First-principles data

Compound & Symmetry & System & Method & Remark & Result & observed \\
\hline
Nb4Cr2IrRh & P4/mmm & - & PBEsol+DMFT & - & Sommerfeld coefficient γ 14.480 mJ/(mol K²) & - \\
BaLaAg$_4$ & Pmmm & - & DFT (r2SCAN) & - & E$_{hull}$ 40 meV per atom; atomisation energy per atom 3.16 eV per atom; DOS at the Fermi level 0.79 per eV per atom; bare linear specific-heat coefficient γ$_b$ 11.22 mJ/(mol K²); theoretical density 7.28 g cm⁻³ & - \\
PbUS3 & Pnma & - & r2SCAN+rVV10 & - & E$_{hull}$ 60 meV per atom; atomisation energy per atom 4.97 eV per atom; DOS at the Fermi level 0.42 per eV per atom; bare linear specific-heat coefficient γ$_b$ 4.95 mJ/(mol K²); theoretical density 6.67 g cm⁻³; SOC-corrected formation energy -1.256 eV per atom & - \\
Cs$_2$CO$_3$ & P2$_1$/c & - & DFT (r2SCAN) & - & lattice vibrational entropy at 50 K 43.8 J/(mol K); lattice vibrational entropy at 100 K 93.6 J/(mol K); lattice vibrational entropy at 200 K 157.2 J/(mol K); lattice vibrational entropy at 298 K 198.6 J/(mol K); lattice vibrational entropy at 600 K 282.6 J/(mol K); lattice vibrational entropy at 1000 K 352.2 J/(mol K) & standard entropy = 204.5 J/(mol K) (298 K) \\
ZrNb$_3$C$_4$ & R$\bar{3}$m & - & a learned potential, quasi-harmonic to first order, at constant pressure, without any electrons' part, on a structure that the potential relaxed and DFT didn't & - & C$_p$ at 300 K (MLIP) 148.0 J/(mol K) & - \\
amorphous TiO$_2$-ZrO$_2$ (molar ratio 78:22) & - & - & r2SCAN+rVV10 & a learned potential made the glass & phonon entropy at 300 K 2.08 k_B per atom; zero-point energy (ZPE) 73.4 meV per atom & - \\
MgCo$_6$As$_4$ & P$\bar{6}$m2 & - & PBEsol+DMFT & - & Sommerfeld coefficient γ 26.62 mJ/(mol K²) & - \\
MgNb2Pt4Zn & R-3m & - & PBEsol+DMFT & - & Sommerfeld coefficient γ 13.840 mJ/(mol K²) & - \\
ScTi5N6 & C2/m & at 4 GPa & PBEsol+DMFT & - & Sommerfeld coefficient γ 12.07 mJ/(mol K²) & - \\
Ti$_3$Si$_5$ & P$\bar{6}$2m & - & PBEsol+DMFT & - & Sommerfeld coefficient γ 11.024 mJ/(mol K²) & - \\
Zr$_2$PdCu$_2$ & P4/mbm & - & DFT (r2SCAN) & - & E$_{hull}$ 64 meV per atom; atomisation energy per atom 4.97 eV per atom; DOS at the Fermi level 0.83 per eV per atom; bare linear specific-heat coefficient γ$_b$ 9.75 mJ/(mol K²); theoretical density 8.27 g cm⁻³ & - \\
LaF$_3$ & Pm$\bar{3}$n & - & r2SCAN, harmonic, at constant volume & - & r2SCAN harmonic phonon heat capacity at 298 K 88.0 J/(mol K) & LaF3 (P-3c1): heat capacity = 90.28 J/(mol K) (298.15 K, adiabatic calorimetry) \\
Y6Co2Zn & Immm & - & DFT (r2SCAN) & - & E$_{hull}$ 20 meV per atom; atomisation energy per atom 4.08 eV per atom; DOS at the Fermi level 0.78 per eV per atom; bare linear specific-heat coefficient γ$_b$ 16.56 mJ/(mol K²); theoretical density 5.32 g cm⁻³ & - \\
HfPd$_8$ & I4/mmm & +2% axial strain in the [001] direction & PBEsol+DMFT & - & Sommerfeld coefficient γ 13.662 mJ/(mol K²) & - \\
Mg$_2$TiTaN$_4$ & P2/m & - & PBEsol+DMFT & - & Sommerfeld coefficient γ 5.032 mJ/(mol K²) & - \\
Rh$_2$Al$_5$ & P6$_3$/mmc & - & DFT (r2SCAN) & - & isochoric molar heat capacity at 50 K 23.8 J/(mol K); isochoric molar heat capacity at 100 K 79.1 J/(mol K); isochoric molar heat capacity at 200 K 135.1 J/(mol K); isochoric molar heat capacity at 298 K 154.0 J/(mol K); isochoric molar heat capacity at 600 K 169.4 J/(mol K); isochoric molar heat capacity at 1000 K 172.9 J/(mol K) & - \\
Ti$_6$PdAu & Pm$\bar{3}$ & - & DFT (r2SCAN) & - & E$_{hull}$ 1 meV per atom; atomisation energy per atom 4.82 eV per atom; DOS at the Fermi level 0.80 per eV per atom; bare linear specific-heat coefficient γ$_b$ 15.12 mJ/(mol K²); theoretical density 7.52 g cm⁻³; SOC-corrected formation energy -0.382 eV per atom & - \\
AuGeTe$_4$ & C2/m & - & r2SCAN+rVV10 & - & E$_{hull}$ 48 meV per atom; atomisation energy per atom 2.99 eV per atom; DOS at the Fermi level 0.48 per eV per atom; bare linear specific-heat coefficient γ$_b$ 6.78 mJ/(mol K²); theoretical density 8.16 g cm⁻³; SOC-corrected formation energy -0.013 eV per atom & - \\
Y$_3$ScSb$_4$ & P2/c & - & r2SCAN+rVV10 & - & E$_{hull}$ 14 meV per atom; atomisation energy per atom 4.88 eV per atom; DOS at the Fermi level 0.12 per eV per atom; bare linear specific-heat coefficient γ$_b$ 2.24 mJ/(mol K²); theoretical density 5.82 g cm⁻³; SOC-corrected formation energy -1.324 eV per atom & - \\
ScHfNb & P4/nmm & - & DFT (r2SCAN) & - & E$_{hull}$ 75 meV per atom; atomisation energy per atom 5.54 eV per atom; DOS at the Fermi level 0.97 per eV per atom; bare linear specific-heat coefficient γ$_b$ 6.81 mJ/(mol K²); theoretical density 8.07 g cm⁻³; SOC-corrected formation energy 0.068 eV per atom & - \\
NiSiGe & Pmn2$_1$ & - & PBEsol+DMFT & - & Sommerfeld coefficient γ 2.595 mJ/(mol K²) & - \\
MgTa2O6 & Pmn21 & - & DFT (r2SCAN) & - & isochoric molar heat capacity at 50 K 22.5 J/(mol K); isochoric molar heat capacity at 100 K 64.8 J/(mol K); isochoric molar heat capacity at 200 K 133.2 J/(mol K); isochoric molar heat capacity at 298 K 169.2 J/(mol K); isochoric molar heat capacity at 600 K 207.0 J/(mol K); isochoric molar heat capacity at 1000 K 217.8 J/(mol K) & - \\
MgTiRhPt & F-43m & - & DFT (r2SCAN) & - & E$_{hull}$ 44 meV per atom; atomisation energy per atom 5.24 eV per atom; DOS at the Fermi level 0.74 per eV per atom; bare linear specific-heat coefficient γ$_b$ 7.00 mJ/(mol K²); theoretical density 10.23 g cm⁻³; SOC-corrected formation energy -0.851 eV per atom & - \\
CaAu3Al2 & Pnma & - & DFT (r2SCAN) & - & E$_{hull}$ 8 meV per atom; atomisation energy per atom 3.91 eV per atom; DOS at the Fermi level 0.37 per eV per atom; bare linear specific-heat coefficient γ$_b$ 5.22 mJ/(mol K²); theoretical density 9.46 g cm⁻³; SOC-corrected formation energy -0.682 eV per atom & - \\